Calculated properties

| crystal | space group | measured | theory | remark | index of refraction (n) | optical birefringence |
|---|---|---|---|---|---|---|
| orthorhombic Mn2 O5 V1 | Pnma, orthorhombic | - | HSE06, on the structure from r2SCAN+U, of the electrons alone, at long wavelengths | - | 2.266 | 0.261 |
| orthorhombic Li₂GeO₃ (lithium metagermanate) | Cmc2₁, orthorhombic | refractive index = 1.73 (orthorhombic, at 589 nm, single value) | PBE0 | of the electrons alone, at long wavelengths | 1.66 | 0.0308 |
| rhombohedral B2 Ni1 O6 Pb1 | R3̄, rhombohedral | - | HSE06, on the structure from r2SCAN+U, of the electrons alone, at long wavelengths | - | 2.020 | 0.160 |
| triclinic La6 O20 P4 Pb1 | P1̄, triclinic | - | r2SCAN, of the electrons alone, at long wavelengths | - | 1.905 | 0.034 |
| DyFeO3 | Pnma | size of the birefringence = 0.034 (orthorhombic perovskite, at 633 nm) | HSEsol | of the electrons alone, at long wavelengths | 2.25 | 0.0516 |
| rock-salt cesium fluoride | - | refractive index = 1.48 (at 390 nm) | revPBE+D3 | of the electrons alone, at long wavelengths | 1.50 | 0.000 |
| orthorhombic copper germanate | - | - | DFT (PBE) | of the electrons alone, at long wavelengths | 2.27 | 0.931 |
| trigonal Mg4 Nb2 O9 | P3̄c1, trigonal | - | r2SCANh | of the electrons alone, at long wavelengths | 1.91 | 0.0199 |
| rhombohedral Bi2Te3 | R-3m | refractive index = 9.2 (single crystal, at 11000 nm, 118 K, infrared) | HSE06+D3 | of the electrons alone, at long wavelengths | 5.54 | 0.689 |